Calculated properties

At the r2SCAN meta-GGA level, BaSb2B4O12 [C2/c] shows a percent change of axes for 1 percent of volume (a) of 0.08, a percent change of axes for 1 percent of volume (b) of 0.18 and a percent change of axes for 1 percent of volume (c) of 0.65. According to r2SCAN+rVV10, SbSn2Te [R-3m, rhombohedral] has a states at the Fermi level of 0.56 per eV per atom. According to r2SCAN+U, O24P6Sb2TiV3 [P1, triclinic] has an elastic constant (C24) of 1.9 GPa, an elastic constant (C25) of 4.2 GPa, an elastic constant (C26) of 1.3 GPa, an elastic constant (C34) of 2.8 GPa, an elastic constant (C35) of -1.3 GPa and an elastic constant (C36) of 3.1 GPa. As measured, Bi2O3 (P-421c) has a volume of 16.88 Å³/atom (diffraction). At the HSE06 hybrid DFT level, Bi2O3 [Cmce, orthorhombic] shows a volume of 18.2 Å³ per atom. According to r2SCAN meta-GGA, Ba3Cu2O5 [Pmmn, orthorhombic] has a density of 6.13 g/cm³, an energy above competing phases of 2 meV/atom and a cohesive energy of 4.87 eV/atom. According to r2SCAN+rVV10, P2S7U [Fddd, orthorhombic] has an electron density of states mass of 9.6 m_e, an effective density of conduction states at 300 K of 7.5e+20 per cm³, a distance to the next conduction band of its spin of 0.00 eV, a distance to the conduction bottom of the other spin of 0.88 eV, a hole mass of 3.8 m_e and a hole density of states mass of 1.8 m_e. At the r2SCAN meta-GGA level, Cu4Si4Zr3 [Immm, orthorhombic] shows a superconducting gap of 0.11 meV, a London penetration depth of 69 nm, a coherence length of 530 nm, a Sommerfeld coefficient with phonon enhancement of 17 mJ/(K² mol of formula units), a states of both spins at Fermi level of 0.44 per eV per atom and a plasma energy of 3.5 eV. According to RPA+ on r2SCAN's orbitals, the As–vacancy pair moving on the Si sublattice in Si (diamond-cubic, q = 0, unpaired electrons: 1) (remark: The program warned of lost_moment; this method missed its lab check) has a migration barrier (in all three dimensions) of 1.06 eV. According to r2SCAN meta-GGA, BeF4K2 [Pnma, orthorhombic] has a nearest neighbours (Be–F) of 1.54 Å and a nearest neighbours (K–F) of 2.63 Å. According to HSE06 hybrid DFT, Al_i in ordered Ga0.5Al0.5N [Pmc2_1, orthorhombic] has a transition level above valence band (+1/0) of 4.32 eV and a transition level below conduction band (+1/0) of 0.06 eV. According to r2SCAN+rVV10, Ba3NaS6Ta [R-3c, rhombohedral] has an electron density of states mass of 1.6 m_e, an effective density of conduction states at 300 K of 5.3e+19 per cm³, a distance to the next conduction band of 0.00 eV, a hole mass of 2.3 m_e, a hole density of states mass of 5.0 m_e and an effective density of valence states at 300 K of 2.8e+20 per cm³. According to r2SCAN meta-GGA, MnTaTi [Imma, orthorhombic] has an interband ε2 (0.5 eV) of 45, an interband ε2 (0.75 eV) of 44, an interband ε2 (1 eV) of 44, an interband ε2 (1.25 eV) of 39, an interband ε2 (1.5 eV) of 37 and an interband ε2 (2 eV) of 29. According to r2SCAN+rVV10, RbHgBrCl2 [Cmcm] has a distance to the next valence band of 0.00 eV. According to r2SCAN+rVV10, tetragonal Co2B (101)/rhombohedral SrZrN2 (10-14) (remark: this method failed a lab check: work of separation) has a work of separation of 2.26 J/m². At the r2SCAN with HSE06 band edges level, N_S in CuLaS2 [P2_1/c, monoclinic] (Wyck. 4e, frac. coords 0.09 0.73 0.5, defect's lowest-energy growth limit) (remark: further charges may be stable) shows a formation energy with Fermi level at valence band top (charge +1) of 2.93 eV and a formation energy with Fermi level at valence band top (charge -1) of 3.58 eV. According to r2SCAN meta-GGA, GaPt2SiY [P4/nmm, tetragonal] has a unscreened plasma energy of free electrons of 4.98 eV, a least unscreened plasma energy over polarisations of 3.50 eV, a lowest plasmon of 15.60 eV, a plasmonic quality −ε1/ε2 at 633 nm of 0.58, a sunlight absorbed by an opaque piece of 39 % and a daylight through a 10 nm film of 41 %. According to an optimally tuned hybrid (PBE-based), AgAl3As2Te2 [P-4m2, tetragonal] has a tuned share of exact exchange at short range of 35.6 % and a spread of the Wannier function that it's tuned on of 3.03 Å². According to HSE06 hybrid DFT, Mg2O4Ti [P-3m1, trigonal] (under +3% shear between [1-100] and [0001]) has a calculated smallest direct gap of 6.046 eV. According to r2SCAN+rVV10 with HSE06 band edges, tetragonal CdSiAs2 (101) deposited on cubic BaSnO3 (110) has a valence offset (film less substrate) of 2.61 eV and a conduction offset (film less substrate) of 1.48 eV. At the r2SCAN meta-GGA level, Fe4Ir2GaGe [P-4m2] shows a shear modulus of 55.6 GPa, a Young's modulus of 153 GPa, a Poisson ratio of 0.37, a density of 12 g/cm³, a hydrostatic bulk modulus of 201 GPa and a universal anisotropy index of 7.0. At the r2SCAN+rVV10 shifted to the HSE06 gap level, LaLi3Te6Y2 [C2/m, monoclinic] shows a refractive index at long wavelengths of 2.73, an electronic permittivity of 7.47, a refractive index at 589 nm of 3.11, a birefringence at long wavelengths of 0.101, a birefringence at 589 nm of 0.183 and an onset of direct absorption at 1 per μm of 2.69 eV. Experimentally, unstrained Si2Ti (Fddd) has a band gap of 0 eV (a metal, no gap). According to r2SCAN meta-GGA, C54 Si2Ti (under +0.75% shear between [100] and [001]) has a calculated band gap of 0.00 eV. According to r2SCAN meta-GGA, Cl5Fr2NbSe [I4mm, tetragonal] (ε_[001] = +1.5%, uniaxial) has a calculated smallest direct gap of 2.026 eV. According to HSE06 hybrid DFT, Nd2Pt2O7 [Fd-3m] has a calculated widest gap near the Fermi level of 2.702 eV, a calculated gap between filled and empty levels of 2.702 eV and a largest spin moment on one atom of 2.827 μB.